First-principles data

## trigonal SrZn<sub>2</sub>As<sub>2</sub> [P-3m1], Zn<sub>i</sub>
r2SCAN with HSE06 band edges results
double donor level (2+/+) above E<sub>v</sub>: 0.39 eV
double donor level (2+/+) below E<sub>c</sub>: 0.76 eV
donor level (+/0) above E<sub>v</sub>: 0.74 eV
donor ionization energy (+/0): 0.40 eV

## monoclinic Ag<sub>2</sub>Au<sub>2</sub>Zn<sub>3</sub> [C2/m]
r2SCAN results
unscreened Drude plasma frequency ħω_p: 7.84 eV
unscreened plasma energy (minimum over polarisation directions): 7.52 eV
plasmonic figure of merit −ε′/ε″ at 633 nm: 1.4
opaque-surface solar absorptance α<sub>sol</sub>: 18 %
daylight transmittance of a 10 nm film: 28 %
hyperbolic spectral bandwidth Δ(ħω): 0.00 eV

## Ag2Cr2GeS6 [C2/m], (010) surface, ending in half a plane of GeS2 over AgCr
r2SCAN results
theoretical E<sub>gap</sub> at the surface: 0.96 eV

## KSCN [Pbcm], electrons
HSE06 + SOC results
maximum PF/τ at 300 K with a Seebeck coefficient of at least 100 μV/K in magnitude: 11 ×10¹⁰ W/(m K² s)

## CdAl4Sb4S [R3m], holes
HSE06 + SOC results
600 K Seebeck coefficient when doped to 1e+18 carriers per cubic centimeter: 446 μV/K
600 K Seebeck coefficient when doped to 1e+19 carriers per cubic centimeter: 252 μV/K
600 K Seebeck coefficient when doped to 1e+20 carriers per cubic centimeter: 102 μV/K

## trigonal CuAsTeO<sub>6</sub> [P-31c]
r2SCAN results
remark: may be too low, without LO-TO splitting
maximum phonon wavenumber: 675 cm^-1

## tetragonal NbRh<sub>3</sub>In<sub>2</sub> [P4/mmm]
r2SCAN results
bulk modulus B<sub>0</sub>: 187 GPa

## orthorhombic Co<sub>2</sub>N (dicobalt nitride) [Pnnm]
HSE06 results
theoretical bandgap energy: 0.51 eV

## Pt4Ni5 [I4/mmm], (100) surface, 7.8 Å film
PBEsol+DMFT results
long-time d-shell moment in the paramagnet (maximum over sites): 0.746 Bohr magnetons
largest instantaneous d-electron local moment: 1.059 Bohr magnetons

## hexagonal Cs<sub>4</sub>K<sub>2</sub>BiAs [P-6m2]
r2SCAN+rVV10 results
shortest K–As bond length: 3.52 angstrom
shortest K–Bi bond length: 3.52 angstrom
smallest cesium–cesium separation d<sub>min</sub>: 3.75 angstrom
shortest Cs–As bond length: 3.83 angstrom

## monoclinic RbLiTlCl<sub>3</sub> [P2<sub>1</sub>/m]
HSE06 results
theoretical bandgap energy: 4.74 eV

## orthorhombic SrGe<sub>2</sub>O<sub>5</sub> [Cmce]
Boltzmann equation in r2SCAN results
Wigner coherence term as a fraction of the total lattice thermal conductivity at 300 K (r2SCAN, Boltzmann transport): 15.22 %
ratio of maximum to minimum directional lattice thermal conductivity at 300 K from the Boltzmann transport equation with the r2SCAN functional: 2.77
minimum over directions of the lattice thermal conductivity κ<sub>l</sub> at 300 K from r2SCAN Boltzmann transport: 1.71 W/m·K
average relative linewidth ⟨Γ/ω⟩ at 300 K from the r2SCAN phonon Boltzmann equation: 2.65 %
avg. lattice thermal conductivity (LTC) at 300 K with the r2SCAN meta-GGA: 3.07 W/m·K

## rhombohedral NaFeS<sub>3</sub> [R-3], +2% biaxial strain parallel to (0001)
PET-MAD-S 1.6 (machine-learned potential) results
remark: doubtful: it relaxed to a cell whose proportions differ from the given one's by over 8%
min. optical phonon freq. at Γ (imag. as negative): 59.36 cm^-1

## rhombohedral MgIn<sub>3</sub>Sn<sub>3</sub> [R-3]
r2SCAN results
CIELAB lightness: 95
CIE a*: 0.00
b* value: 0.00
CIELAB chroma C*: 0.00

## tetragonal Ca<sub>3</sub>BeN<sub>2</sub>O [P4/mmm]
PBEsol results
min. optical phonon freq. at Γ (imag. as negative): 126.0 cm^-1
mean high-frequency relative permittivity: 5.146
directionally averaged long-wavelength refractive index: 2.269

## monoclinic Na<sub>2</sub>Cr<sub>3</sub>Te<sub>2</sub>Se<sub>4</sub> [C2/m]
r2SCAN results
density of states at the Fermi level with spin-orbit coupling: 0.26 per eV per atom

## trigonal IrPtSn<sub>2</sub> [P-3m1]
r2SCAN results
E<sub>f</sub>: -0.45 eV per atom

## tetragonal NH<sub>4</sub>K<sub>5</sub>Zn<sub>4</sub>Sn<sub>5</sub>S<sub>17</sub> [I-4m2]
r2SCAN+rVV10 results
density-of-states mass of conduction electrons: 0.35 m_0
CB effective density of states at 300 K: 5.2e+18 cm⁻³
energy separation between the two lowest conduction bands: 0.88 eV
effective mass of a hole (m*<sub>h</sub>): 1.9 m_0
DOS effective mass m*<sub>DOS</sub> (holes): 2.5 m_0
valence-band effective DOS at 300 K: 9.7e+19 cm⁻³

## TiTa4Mn5 [P4/mmm]
r2SCAN results
E<sub>f</sub>: -0.12 eV per atom

## orthorhombic Ti<sub>2</sub>PtAl [Immm]
r2SCAN results
wavelength of the reflectance dip: 660 nm
dip reflectance: 50 %

## tetragonal WMo<sub>2</sub>Ga [P4<sub>2</sub>/mmc]
PBEsol results
DOS within ~0.4 eV of E<sub>F</sub>: 0.413 states/eV per atom
G<sub>Hill</sub>: 133.7 GPa
Young's modulus (Voigt–Reuss–Hill average): 341.9 GPa
C<sub>11</sub>: 479.2 GPa
C<sub>12</sub>: 153.2 GPa
C<sub>13</sub>: 138.6 GPa

## monoclinic ZnP<sub>2</sub>S<sub>6</sub> [C2/c], N<sub>S</sub>, 8f lattice site located at 0.15, 0.44, 0.58
r2SCAN with HSE06 band edges results
remark: further charges may be stable
acceptor ionization energy (0/-): 0.80 eV
acceptor level (0/-) below E<sub>c</sub>: 2.24 eV

## orthorhombic La<sub>2</sub>RhPdGe<sub>4</sub> [Amm2]
r2SCAN results
average QTAIM charge of La: 1.56 e
average QTAIM charge of Rh: -0.91 e
average QTAIM charge of Pd: -0.85 e
average QTAIM charge of Ge: -0.34 e

## spinel trinickel tetrasulfide
r2SCAN results
slope of ω(P) for the highest-energy phonon: 7.3 cm-1/GPa
mode gamma of the highest-energy phonon: 1.78
lowest mode gamma of vibrations at 50 cm-1 or higher: 0.6
bulk modulus of elasticity: 99 GPa

## orthorhombic MoP<sub>2</sub> (molybdenum diphosphide) [Cmc2<sub>1</sub>]
r2SCAN results
shear modulus μ: 135 GPa
Young modulus: 325 GPa
Poisson ratio (ν): 0.20
density: 5.92 g/cc
hydrostatic bulk modulus: 181 GPa
universal anisotropy index (5G_V/G<sub>R</sub> + K<sub>V</sub>/K<sub>R</sub> − 6): 0.13
experimental value: bulk modulus = 238 GPa (equation-of-state fit to compression data)

## C18H18ClFeN [P-1]
r2SCAN+rVV10 results
shortest H–C bond length: 1.08 angstrom
shortest N–C bond length: 1.37 angstrom
smallest carbon–carbon separation d<sub>min</sub>: 1.38 angstrom
shortest C–Cl bond length: 1.75 angstrom
shortest Fe–C bond length: 2.02 angstrom

## Ag2SeO3 [P21/c]
r2SCAN results
shear modulus μ: 8.4 GPa
Young modulus: 23.8 GPa
Poisson ratio (ν): 0.41
density: 6.53 g/cc
hydrostatic bulk modulus: 44.7 GPa
universal anisotropy index (5G_V/G<sub>R</sub> + K<sub>V</sub>/K<sub>R</sub> − 6): 0.95
experimental value: density = 5.93 g/cm³ (298 K)

## Tb4FeGa12 [Im-3m], (110) surface, ending in Tb2Ga2 over 2 Ga and, on the other side, ending in 2 Ga over 2 Ga and Tb2FeGa2
r2SCAN results
average surface energy: 1.30 J/m2
half the trace of the mean surface stress tensor (tensile positive): 0.7 N/m

## SrGeN2 [C2/c]
r2SCAN results
maximum phonon wavenumber: 786 cm^-1
highest LO phonon frequency at Γ: 786 cm^-1
centroid of the phonon DOS: 355 cm^-1
θ<sub>D</sub> (from mean phonon frequency): 681 K
largest phonon band gap: 54 cm^-1
zero-point energy correction: 66.0 meV/atom

## orthorhombic CaPdZn [Pnma]
r2SCAN results
ε′(633 nm): -10
optical dielectric constant (imaginary part, 633 nm): 19

## orthorhombic YMgO(BO<sub>3</sub>) [Pnma]
r2SCAN results
rms atomic displacement of yttrium per Cartesian direction at 0 K: 0.035 angstrom
rms atomic displacement of magnesium per Cartesian direction at 0 K: 0.058 angstrom
rms atomic displacement of boron per Cartesian direction at 0 K: 0.053 angstrom
rms atomic displacement of oxygen per Cartesian direction at 0 K: 0.058 angstrom

## tetragonal MgBeF<sub>4</sub> [I4<sub>1</sub>/a]
HSE06 results
mean atomic volume: 9.3 Å3/atom